Computed values

Within MACE-MPA-0+D3(BJ) (machine-learned potential), Sr2BiTaO6 [C2/m] (remark: without LO-TO splitting) is found to have a highest Γ-point phonon frequency of 721 cm⁻¹.
Within PET-OMat-S (machine-learned potential), ZnNi5 [P-62m] (remark: without LO-TO splitting) is found to have a highest Γ-point phonon frequency of 283 cm⁻¹.
Experiment gives unstrained InSb (zinc blende, F-43m) a highest zone-centre phonon of 180 cm⁻¹ (Raman spectroscopy). wurtzite InSb (+3% [0001]/[1-100] shear strain) was studied in GGA-PBEsol (remark: without LO-TO splitting), where its highest Γ-point phonon frequency equals 175 cm⁻¹.
Within PET-MAD-S 1.6 (machine-learned potential), In5BAlP7 [R3m] (remark: without LO-TO splitting) is found to have a highest Γ-point phonon frequency of 707 cm⁻¹.
Within vdW-DF3-opt2, RhSn2 [Fm-3m] (remark: without LO-TO splitting) is found to have a highest Γ-point phonon frequency of 157 cm⁻¹.
Within r²SCAN+U, Ba3MnTa2O9 [P-3m1] (remark: without LO-TO splitting) is found to have a highest Γ-point phonon frequency of 814 cm⁻¹.
Within GGA-PBEsol, MgAuAg3 [Cmcm] (remark: without LO-TO splitting) is found to have a highest Γ-point phonon frequency of 231 cm⁻¹.
Within r²SCAN, MgP2O6 [C2/c] (remark: without LO-TO splitting) is found to have a highest Γ-point phonon frequency of 1347 cm⁻¹.
Within PET-OMAD-S (machine-learned potential), Ta2Ru5 [R-3m] (remark: without LO-TO splitting) is found to have a highest Γ-point phonon frequency of 215 cm⁻¹.
Sr2SCl2 [R-3m] was studied in r²SCAN+D3(BJ) (remark: without LO-TO splitting), where its highest Γ-point phonon frequency equals 242 cm⁻¹.
Experimentally, unstrained NbAs (body-centred tetragonal, non-centrosymmetric (C4v), I41md) has a highest zone-centre phonon of 275 cm⁻¹ (single crystal, 300 K, Raman spectroscopy). NbAs [I4_1md] (+5.4% [100]/[001] shear strain) was studied in GGA-PBEsol (remark: without LO-TO splitting), where its highest Γ-point phonon frequency equals 284 cm⁻¹.
Within GGA-PBEsol, K2NaBi [P6_3/mmc] (remark: without LO-TO splitting) is found to have a highest Γ-point phonon frequency of 146 cm⁻¹.
Within GGA-PBEsol, Cs2MnI5Br [I4mm] (remark: without LO-TO splitting) is found to have a highest Γ-point phonon frequency of 239 cm⁻¹.
Within r²SCAN, double perovskite NaLa2RuO6 (remark: without LO-TO splitting) is found to have a highest Γ-point phonon frequency of 675 cm⁻¹.
InGa4Bi5 [I-4m2] (on the lattice of InGa4Sb5) was studied in SevenNet-l3i5 (machine-learned potential) (remark: without LO-TO splitting), where its highest Γ-point phonon frequency equals 184 cm⁻¹.
Within r²SCAN, beta-PrZnPO [R-3m] (remark: without LO-TO splitting) is found to have a highest Γ-point phonon frequency of 430 cm⁻¹.
Within r²SCAN+rVV10, ordered Mg0.8Cd0.2Se [P3m1] (remark: without LO-TO splitting) is found to have a highest Γ-point phonon frequency of 334 cm⁻¹.
Within r²SCAN, rhombohedral BiAlO3 [R3c] (remark: without LO-TO splitting) is found to have a highest Γ-point phonon frequency of 743 cm⁻¹.
BaLi2Se2 [I4/mmm] was studied in PET-OMAD-S (machine-learned potential) (remark: without LO-TO splitting), where its highest Γ-point phonon frequency equals 388 cm⁻¹.
BaAgAsSe3 [C2/m] was studied in r²SCAN+rVV10 (remark: has imaginary modes; without LO-TO splitting), where its highest Γ-point phonon frequency equals 273 cm⁻¹.
Within r²SCAN, Ni2AuIn [P4/mmm] (remark: without LO-TO splitting) is found to have a highest Γ-point phonon frequency of 222 cm⁻¹.
Within r²SCAN, TiV2MoO6 [R3] (-2.4% (11-20) biaxial strain) (remark: doubtful; without LO-TO splitting) is found to have a highest Γ-point phonon frequency of 642 cm⁻¹.
Within r²SCAN+U, monoclinic TiO [C2/m] (remark: without LO-TO splitting) is found to have a highest Γ-point phonon frequency of 572 cm⁻¹.
Within r²SCAN, NbNi8 [I4/mmm] (remark: without LO-TO splitting) is found to have a highest Γ-point phonon frequency of 280 cm⁻¹.